r²SCAN+U+rVV10 predicts that MnIn$_2$Br$_4$ (space group Fddd, No. 70) has a mean atomic volume of 36.0 Å^3/atom.
PET-OMat-S (machine-learned potential) gives SrMg$_3$S$_4$ (space group P4/mmm, No. 123) a mean atomic volume of 20.8 Å^3/atom.
r2SCAN gives LaCuAuGa$_2$ (space group Imm2, No. 44) a mean atomic volume of 19.7 Å^3/atom.
r2SCAN gives ScZr$_3$F$_{15}$ (space group R-3c, No. 167) a mean atomic volume of 12.3 Å^3/atom.
r2SCAN gives Cs$_3$NaTl$_2$F$_9$ (space group P-3m1, No. 164) a mean atomic volume of 19.0 Å^3/atom.
r2SCAN predicts that SrRh$_2$B$_2$ (space group Fddd, No. 70) has a mean atomic volume of 15.1 Å^3/atom. In the lab, SrRh2B2 (Fddd) shows a volume of 15.02 Å³/atom (diffraction).
r²SCAN+rVV10 predicts that SrTe (space group P6$_3$/mmc, No. 194) has a mean atomic volume of 37.5 Å^3/atom.
r2SCAN gives SnZn$_4$Se$_5$ (space group I-4, No. 82) a mean atomic volume of 25.2 Å^3/atom.
r²SCAN+D3(BJ) gives TeSe3O8 (space group Pm) (-1% uniaxial strain along [010]) a mean atomic volume of 14.2 Å^3/atom.
r2SCAN gives HfZr$_2$ (space group P6/mmm, No. 191) a mean atomic volume of 22.6 Å^3/atom.
r2SCAN predicts that AcMgIO$_6$ (space group P312, No. 149) has a mean atomic volume of 14.2 Å^3/atom.
r²SCAN+U gives MgMnTi2O6 (space group R3) a mean atomic volume of 10.6 Å^3/atom.